At the r2SCAN+rVV10 level, Tb10B2Br15 in No. 2 shows a volume of 28 Å3/atom. Experiment gives it a volume of 28.30 Å³/atom (diffraction).
According to r2SCAN+rVV10, C2H18F6N8O2Si in No. 2 has an average Bader charge of Si of 3.41 e, an average Bader charge of C of 1.83 e, an average Bader charge of O of -1.25 e, an average Bader charge of N of -1.08 e, an average Bader charge of H of 0.51 e and an average Bader charge of F of -0.87 e.
According to r2SCAN shifted to the HSE06 gap, the calcium silver ruthenium fluoride CaAgRuF6 in No. 102 has a n(0) of 1.60, a clamped-ion dielectric permittivity ε(∞) of 2.55, a refractive index at a wavelength of 589 nm of 1.62, a birefringence Δn at long wavelengths of 0.021, a birefringence (λ = 589 nm) of 0.021 and an optical absorption edge at 1 μm⁻¹ (direct transitions only) of 2.78 eV.
At the hybrid DFT (HSE06) level, Ba on Hf's site next to interstitial F in monoclinic HfO2 in P21/c (remark: Ba_Hf–F_i can rearrange into a lower defect; shallow levels aren't counted) shows a highest stable charge state q_max of 0 e and a lowest stable charge state of -3 e.
According to HSE06 with spin–orbit coupling, conduction electrons in Ag3WO3F3 in No. 146 has a largest ratio of power factor to scattering time at 300 K of 3.8 ×10¹⁰ W/(m K² s), a largest ratio of power factor to scattering time at 600 K of 10 ×10¹⁰ W/(m K² s) and a largest ratio of power factor to scattering time at 900 K of 19 ×10¹⁰ W/(m K² s).
At the LDA+U+SOC level, a (001) slab of titanium manganese oxide TiMnO4 in No. 13 (7.3 Å thick film) (remark: not the ground state) shows a magnetic moment per atom of 0.5 μB per atom.
According to DFT (r2SCAN), a neutral O vacancy defect in TaON in No. 12 (O-rich chemical potentials, position 4i, (x, y, z) = (0.36, 0, 0.79)) has a formation energy before geometry optimization of 6.23 eV and a net magnetic moment change Δμ of 0.0 μB.
At the r2SCAN+rVV10 level, Re(0001) on ZrO2(001) (baddeleyite structure) (remark: this method failed a lab check: a work of adhesion's change between two substrates) shows an interfacial work of separation of 1.87 J/m^2, a metal–substrate work of adhesion Wa (not exceeding 2σ_metal) of 1.87 J/m^2 and a θc of 115 degrees.
According to hybrid DFT (HSE06), AgGaO2 in P3m1 has an electron effective mass of 0.27 mₑ.
At the DFT (r2SCAN) level, Zr2Pd3In intermetallic in No. 164 shows a bulk modulus K of 140 GPa.
At the DFT (r2SCAN) level, a (0001) slab of rhombohedral B4C (top layer half a layer of C, then 3 B) shows an isotropic part of the surface stress tensor (positive for tension) of 0.4 N/m.
At the DFT (r2SCAN) level, Rh as a dilute alloying solute in ordered NiGe0.75Si0.25 in No. 11 (remark: it replaces Ni) shows a solution energy referenced to the solute chemical potential at saturation of -0.08 eV and a volume change of 3.8 Å³ per solute atom.
At the DFT (r2SCAN) level, Sc4Rh2CuGa intermetallic in No. 166 shows an ε′(633 nm) of -1.2 and an imaginary permittivity ε″ at 633 nm of 6.8.
At the r2SCAN+rVV10 with HSE06 band edges level, Ca4P2O(001) [I4/mmm] with a CdS(11-20) [P63mc] overlayer shows a hole barrier from the film into the substrate of -1.00 eV and an electron barrier from the substrate into the film of -0.84 eV.
At the r2SCAN+U level, the manganese tantalum molybdenum oxide MnTaMoO6 in No. 102 shows a frequency of the highest phonon mode of 847 cm⁻¹, an arithmetic mean of the phonon frequencies of 358 cm⁻¹, a Debye temperature θD from the average phonon frequency of 686 K, a width of the largest phonon bandgap of 35 cm⁻¹, a zero-point energy (ZPE) of 66.5 meV atom⁻¹ and a specific heat cv at 298 K of 0.402 J/g·K.
According to HSE12s, La2Cu2In intermetallic in No. 71 has a volume of 25 Å3/atom. Experimentally, La2Cu2In (P4/mbm) has a volume of 24.39 Å³/atom (diffraction).
According to DFT (r2SCAN), the sodium silver mercury fluoride Na3Ag3HgF8 in No. 166 has a volume of 15 Å3/atom.
At the DFT (r2SCAN) level, the tantalum antimonide TaSb2 in No. 12 shows a Ta-site Vzz of -17.8 ×10²¹ V/m², an EFG asymmetry (Ta) of 0.31, a magnitude of the Ta quadrupole coupling constant of 1362 MHz and a highest Ta NQR frequency of 289 MHz.
At the DFT (r2SCAN) level, ordered Ge0.25Si0.75 in No. 9 shows a volume of 19 Å3/atom.
At the DFT (r2SCAN) level, CeGdO2S in P3m1 shows a magnetic moment per atom of 1.2 μB per atom.
According to DFT (r2SCAN), the Mössbauer signal from 99Ru nuclei in barium ruthenium iridium oxide BaRuIrO6 in No. 149 has an isomer shift (IS) at the Ru site relative to Ru metal of 0.05 mm/s, a quadrupolar coupling constant at the Ru nucleus of 0.32 mm/s, a Ru-site Vzz of 4.19 ×10²¹ V/m² and an EFG asymmetry (Ru) of 0.00.
According to r2SCAN with spin–orbit coupling, Mn(NH3)2I2 in No. 12 has a magneto-crystalline anisotropy energy density K_MCA of 0.41 MJ/m³ and an E_MAE of 0.42 meV per magnetic atom.
At the DFT (r2SCAN) level, CaTiGe2O7 in No. 5 (remark: signs depend on the cell's orientation) shows a d14 coefficient for second-harmonic generation of -2.78 pm/V, a d23 coefficient for second-harmonic generation of 2.60 pm/V, a d22 coefficient for second-harmonic generation of -0.40 pm/V and a d16 coefficient for second-harmonic generation of -0.08 pm/V.
At the DFT (PBEsol) level, a neutral Hg vacancy (site 1 of 4) in Hg2ZnSTe2 in Cm (36-atom cell) shows a theoretical occupied-unoccupied gap of 0.000 eV.